Calculated properties

At the DFT (PBEsol) level, hexagonal CsPbCO3F in P-6m2 (remark: without LO-TO splitting) shows a highest zone-center phonon frequency of 1410 cm⁻¹. In experiments on CsPbCO3F (P-6m2), the highest zone-centre phonon is 1407 cm⁻¹ (vibrational spectroscopy).

At the PET-OMat-S (machine-learned potential) level, tetragonal Cd3SnTe4 in I-42m shows a lowest optical phonon at the zone centre (negative if imaginary) of 38.32 cm⁻¹.

At the r2SCAN+rVV10 level, rhombohedral Ti2SbTe2 in R-3m shows a shear modulus of 24.2 GPa, a Young's modulus of 60.7 GPa, a Poisson ratio of 0.25, a density of 6.22 g/cm³, a hydrostatic bulk modulus of 39.3 GPa and a universal anisotropy index of 1.1.

At the OFR2 level, monoclinic Sr8RhAu2 in C2/m shows a density of states within about 0.4 eV of the Fermi level of 0.712 states/eV per atom.

According to r2SCAN+rVV10, rhombohedral PdCr3Te8 in R-3m has a sizes of spin moments (with spin-orbit coupling, Cr) of 2.95 μB, a sizes of spin moments (with spin-orbit coupling, Te) of 0.13 μB and a net spin moment (with spin-orbit coupling) of 7.88 μB per formula unit.

At the r2SCAN+rVV10 level, tetragonal thulium oxyiodide (TmOI) in P4/nmm (temperature: 300) shows a lattice thermal conductivity in its best direction at 300 K by the Boltzmann equation in r2SCAN of 8.69 W/(m K), a mean lattice thermal conductivity with one isotope of each element at 300 K by the Boltzmann equation in r2SCAN of 6.02 W/(m K), a share of the heat-carrying phonons' scattering that is by four-phonon collisions at 300 K by the Boltzmann equation in r2SCAN of 11.0 %, a free path beyond which half of the heat is carried at 300 K by the Boltzmann equation in r2SCAN of 13.0 nm, a lattice thermal conductivity along a at 300 K by the Boltzmann equation in r2SCAN of 8.69 W/(m K) and a lattice thermal conductivity along b at 300 K by the Boltzmann equation in r2SCAN of 8.69 W/(m K).

According to HSE06 + spin-orbit coupling, holes in orthorhombic Mg2OSe in Pmmn has a Seebeck coefficient at 900 K (doping 1e+18 per cm³) of 700 μV/K, a Seebeck coefficient at 900 K (doping 1e+19 per cm³) of 502 μV/K, a Seebeck coefficient at 900 K (doping 1e+20 per cm³) of 303 μV/K and a Seebeck coefficient at 900 K (doping 1e+21 per cm³) of 105 μV/K.

At the HSE06 + spin-orbit coupling level, electron transport in trigonal Ba3Hf2TiO9 in P-3m1 shows a Seebeck coefficient at 300 K (doping 1e+18 per cm³) of -573 μV/K, a Seebeck coefficient at 300 K (doping 1e+19 per cm³) of -377 μV/K, a Seebeck coefficient at 300 K (doping 1e+20 per cm³) of -199 μV/K and a Seebeck coefficient at 300 K (doping 1e+21 per cm³) of -83 μV/K.

At the DFT (PBEsol) level, rhombohedral NaIH6 in R-3m shows a static dielectric constant of 12.

According to r2SCAN meta-GGA, the (21-34) surface of Bi6VO12 in R-3 (ending in 4 O over O) has a work function of 5.2 eV.

According to r2SCAN+rVV10 with HSE06 band edges, a Se-on-As substitution (Se_As) in orthorhombic Sr2MgAs2 in Cmc2_1 (Wyckoff site 4a, (x, y, z) = (0, 0.44, 0.8), atomic chemical potentials minimizing the defect formation energy) (remark: further charges may be stable) has a formation energy with Fermi level in mid gap of 0.38 eV.

At the AM05 level, tetragonal NbSn2 in I4/mcm shows a density of states within about 0.2 eV of the Fermi level of 0.629 states/eV per atom.

According to r2SCAN + spin-orbit coupling, electron transport in cubic erbium phosphide (ErP) in Fm-3m (remark: The undoped crystal's own electrons and holes change the coefficient by 10 μV/K or more up to 10²⁰ per cm³ at 300 K, up to 10²⁰ at 600 K and up to 10²¹ at 900 K, and the second set's often at heavier doping and lower temperature too. Those values hang on the overlap, and on giving electrons and holes the same relaxation time. r2SCAN can close a real gap. In the DFT code and without spin-orbit coupling, HSE06 gives these bands no gap) has a Seebeck coefficient at 900 K (doping 1e+18 per cm³) of -13 μV/K, a Seebeck coefficient at 900 K (doping 1e+19 per cm³) of -14 μV/K, a Seebeck coefficient at 900 K (doping 1e+20 per cm³) of -17 μV/K and a Seebeck coefficient at 900 K (doping 1e+21 per cm³) of -36 μV/K.

According to r2SCAN meta-GGA, W35Ni25B15P25 glass (remark: a learned potential made the glass) has a density of 11.5 g/cm³.

At the r2SCAN+rVV10 level, a Cs2P3(111)/Ge(111) junction shows a work of separation of 0.570 J/m², a shortest distance across of 2.50 Å and an interface dipole of -2.71 eV.

At the r2SCAN+U level, rhombohedral NiPtO3 in R-3 shows a highest phonon frequency of 659 cm-1, a mean phonon frequency of 386 cm-1, a Debye temperature of the mean phonon frequency of 741 K, a widest phonon gap of 107 cm-1, a zero point energy of 71.9 meV/atom and an isochoric specific heat at 298 K of 0.304 J/(g K).

At the r2SCAN+rVV10 shifted to the HSE06 gap level, lecontite (NH4NaSO4·2H2O) shows a refractive index at 589 nm (along a) of 1.47, a refractive index at 589 nm (along b) of 1.50 and a refractive index at 589 nm (along c) of 1.49. When it is measured, the refractive index is 1.44 (lecontite, at 589 nm, least principal value) and the refractive index is 1.453 (lecontite, at 589 nm, greatest principal value).

According to r2SCAN meta-GGA, tetragonal ZrPd12In3 in P4/mmm has a unscreened plasma energy of free electrons of 3.64 eV, a least unscreened plasma energy over polarisations of 2.35 eV, a plasmonic quality −ε1/ε2 at 633 nm of 0.11, a sunlight absorbed by an opaque piece of 39 %, a daylight through a 10 nm film of 16 % and a width of hyperbolic range of 0.00 eV.

According to r2SCAN+rVV10, Ge13Sb46Se41 glass (remark: a learned potential made the glass) has a harmonic heat capacity (500 K) of 0.251 J/(g K) and a harmonic heat capacity (600 K) of 0.252 J/(g K).

At the r2SCAN meta-GGA level, monoclinic RbGd(SO4)2·H2O in P2_1/c shows a net magnetic moment of 0.5 μB per atom.

According to SevenNet-l3i5 (machine-learned potential), InAlMo2O8 in P-3m1 (remark: without LO-TO splitting) has a highest zone-center phonon frequency of 931 cm⁻¹.

At the HSE06 hybrid DFT level, the (001) surface of CuAl2AsSe2 in I-4m2 (ending in half a plane of Cu over Se, from the bulk band edges) shows a surface ionization energy of 5.4 eV.

At the DFT (PBEsol) level, orthorhombic HfTiSi4 in F222 ((001) in-plane biaxial strain of +2.4%) shows a volume of 15 Å³ per atom.

At the a dielectric-dependent hybrid + spin-orbit coupling level, AgNbO3/KTa0.5Nb0.5O3 on AgNbO3(001) shows a hole barrier from the first layer into the second of 0.878 eV, a calculated first layer's gap of 2.263 eV and a calculated second layer's gap of 3.363 eV.